the study of a defect (r2SCAN, against HSE06's band edges) gives the cadmium interstitial in AlHg₂CuSe₄ (I-4, #82) a ΔH_f of the defect at E_F = E_VBM + E_g/2 in its most favorable growth limit of 1.28 eV and a midgap interstitial formation energy E_form relative to the elemental phase of 0.27 eV.

rev-vdW-DF2 predicts that NbHf₂Te₆ (C2/m, #12) has a mean distance between the niobium site and the 6 closest atoms of 2.832 Å.

r2SCAN+rVV10 gives VAgCs₂Se₄ (Fddd, #70) an average volume of cesium atoms by Bader partitioning of 38.4 Å³, an average volume of silver atoms by Bader partitioning of 22.7 Å³, an average volume of vanadium atoms by Bader partitioning of 10.7 Å³ and an average volume of selenium atoms by Bader partitioning of 38.6 Å³.

hybrid DFT (HSE06) gives CuRbF₃ (P4/mbm, #127) a max. abs. magnetic moment per Cu atom (within atomic spheres) of 0.81 Bohr magnetons.

DFT (r2SCAN) predicts that Al₇Au₄Mg₃ (C2/m, #12) has a reflectivity at 450 nm of 71 %, a reflectivity at 550 nm of 68 %, a reflectivity at 633 nm of 68 % and a reflectivity at 650 nm of 68 %.

When GaP (F-43m) is measured, the shear modulus is 56.5 GPa, the Young's modulus is 142 GPa, the Poisson's ratio is 0.244 (isotropic average of measured elastic constants), the density is 4.13 g/cm³ (theoretical density) and the bulk modulus is 89 GPa (cubic). DFT (r2SCAN) gives zinc-blende GaP (F-43m) a shear modulus of elasticity of 57.9 GPa, a Young's modulus of 142 GPa, a Poisson's ratio ν of 0.23, a calculated density of 4.13 g cm⁻³, a modulus of hydrostatic compression of 87.8 GPa and a universal anisotropy factor A_U of 0.42.

DFT (r2SCAN) gives Fe3Al5 (P4/mmm) a lattice constant a of 2.934 Å, a unit-cell edge length c of 11.36 Å, a calculated density of 5.134 g cm⁻³, a mean nearest-neighbor separation of 2.438 Å and a smallest interatomic separation of 2.408 Å.

DFT (r2SCAN) gives Ga₄Sc₂Y (I4/mmm, #139) a number of electrons in occupied 4d states per Y atom of 2.0, an yttrium 4d band centre (filled states only, Fermi level at zero) of -1.93 eV, a number of electrons in occupied 3d states per Sc atom of 1.9, a scandium 3d band centre (filled states only, Fermi level at zero) of -1.78 eV, a number of electrons in occupied 4s states per Ga atom of 1.1 and a gallium 4s band centre (filled states only, Fermi level at zero) of -6.53 eV.